## Sr2Pd5In4 (No. 69)
r2SCAN results
σ_abs/V for a small spherical nanoparticle in water at λ = 400–700 nm: 26 μm²/μm³
σ_abs/V for a small spherical nanoparticle in water at λ = 700–1350 nm: 5.6 μm²/μm³

## Sr3Bi2Te2S4 (No. 166)
r2SCAN+rVV10 results
average Sr vibrational frequency ω_av: 121 cm⁻¹
average Bi vibrational frequency ω_av: 73 cm⁻¹
average Te vibrational frequency ω_av: 100 cm⁻¹
average S vibrational frequency ω_av: 191 cm⁻¹

## Lu4Rh7Ge6 (No. 229)
r2SCAN results
shear modulus of elasticity: 90.3 GPa
elastic modulus (E): 227 GPa
Poisson ratio: 0.26
density ρ: 10.9 g/cc
bulk modulus −V(∂P/∂V): 156 GPa
universal elastic anisotropy (A_U): 0.06

## KCdCl3 (No. 62), no spin
r2SCAN+rVV10 results
enthalpy of formation: -1.73 eV per atom
measured: KCdCl3 (Pnma): formation enthalpy -844.7 kJ/mol (298 K, quoted from Glushko's handbook)

## MnNbP2O6 (No. 2)
r2SCAN+U+rVV10 results
density ρ: 4.13 g/cc
energy relative to competing phases: 128 meV atom⁻¹
DOS at the Fermi level: 0.02 per eV per atom

## MgScTa (No. 156)
optPBE-vdW results
in-plane ρλ product: 17.45 10⁻¹⁶ Ω m²
ρλ product along [001]: 96.05 10⁻¹⁶ Ω m²

## YTiAu6 (Pmm2)
r2SCAN results
density of states at the Fermi energy including spin-orbit interaction: 0.41 per eV per atom

## C12H36Cl3CrO6S6 (No. 148)
r2SCAN+rVV10 results
magnetic moment: 0.05 μ_B/atom

## Tl5Se2Cl (P4/ncc)
r2SCAN+rVV10 results
Tl–Se nearest-neighbor distance: 3.02 Å
Tl–Cl nearest-neighbor distance: 3.17 Å

## C8H6CdClN3O3S (No. 4)
r2SCAN+rVV10 and r2SCAN results
piezoelectric stress coefficient e_33 maximized over crystal orientation: 0.08 C/m2
magnitude of d_h: 3.4 pC/N
max. thickness-mode k²: 0.3 %
max. thickness-shear k²: 0.6 %
maximum effective transverse piezoelectric coefficient e_31,f: 0.08 C/m2
energy harvesting figure of merit in the optimum orientation: 0.14 GPa

## LaCe2Y3S6 (No. 12)
r2SCAN results
Y–S nearest-neighbor distance: 2.76 Å
Ce–S nearest-neighbor distance: 2.90 Å
La–S nearest-neighbor distance: 2.92 Å

## ZnMnWO6 (P42nm)
r2SCAN+U results
enthalpy of formation: -1.95 eV per atom